- α-cristobalite GeO2 (space group P41212), N on O's site, in the growth that favours it most: r2SCAN with HSE06 band edges energy of defect formation with the Fermi level at the gap centre 2.96 eV
- D022 VPd3 (space group No. 139), (001) biaxial strain, ε_∥ = +2%, ε_⊥ = 0: MEAM (force field) lowest zone-center optical phonon frequency (negative if imaginary) 144.3 cm⁻¹
- Zr3Al2N (space group No. 213): r²SCAN magnitude of C_Q(Al) 6.20 MHz, max. NQR freq. (Al) 1.86 MHz, principal component of the electric field gradient at the nitrogen site -0.51 ×10²¹ V/m², electric field gradient asymmetry η at the nitrogen nucleus 0.00, magnitude of C_Q(N) 0.250 MHz, max. NQR freq. (N) 0.188 MHz
- La2Pt6AlB (space group I4mm): r²SCAN Re ε_r at 633 nm wavelength -4.7, imaginary part of the dielectric function at 633 nm 22
- SrMnIn3 (space group No. 221), +2% strain applied along the [001] axis: GGA-PBEsol magnetic moment per atom 0.00 Bohr magnetons per atom
- walstromite (BaCa2Si3O9), neutral V_Ca center, Ca-rich conditions: r²SCAN E_f 10.88 eV
- RbTiSbO4 (space group P21/m): HSE computed energy band gap 4.16 eV
- cubic CaTiO3 (space group Pm-3m): r²SCAN shear modulus G 117 GPa, modulus of elasticity 291 GPa; vs measured: CaTiO3 (Pnma): shear modulus 105.5 GPa (polycrystal, pulse-echo ultrasonics)
- K2AuAlCl6 (space group No. 5): HSE computed minimum direct energy gap 5.61 eV, computed band gap with SOC 5.09 eV, computed minimum direct band gap with spin-orbit coupling 5.35 eV
- IrPdB (space group Fdd2), dilute Zn solute: r²SCAN (remark: it replaces Pd) dissolution energy at saturation -0.07 eV, solute-induced volume change -0.4 Å³ per solute atom
- ordered SrGa0.5Al0.5 (space group No. 11): r²SCAN 400–700 nm absorption cross section per volume of a sphere in water in the small-particle limit 24 μm²/μm³, 700–1350 nm absorption cross section per volume of a sphere in water in the small-particle limit 7.9 μm²/μm³
- pyrochlore Lu2Mn2O7: r2SCAN+U bulk elastic modulus 216 GPa
- a-HfSiO4 with a PbSc overlayer: r2SCAN with HSE06 band edges (remark: a learned potential made the glass; doubtful) hole injection barrier 4.984 eV
- TbNiAl4Ge2 (space group No. 166): phonons alone in r2SCAN, at 300 K electron MFP at 300 K from r²SCAN 23.3 nm
- GdAlO3 (space group No. 221): r²SCAN antiferromagnetic-to-paramagnetic transition temperature 3.5 K, magnetic ordering temperature in the mean-field approximation 4.8 K, T_CW -6.1 K, spin-wave bandwidth 0.36 meV, largest spin-wave velocity 0.13 km/s; vs measured: GdAlO3 (Pnma): Néel temperature 3.87 K; GdAlO3 (orthorhombic perovskite, Pnma): Curie-Weiss temperature -4.6 K
- Ba2MnZrO6 (space group No. 225): r2SCAN+U Mn–O nearest-neighbor distance 1.94 Å, Zr–O nearest-neighbor distance 2.10 Å, Ba–O nearest-neighbor distance 2.86 Å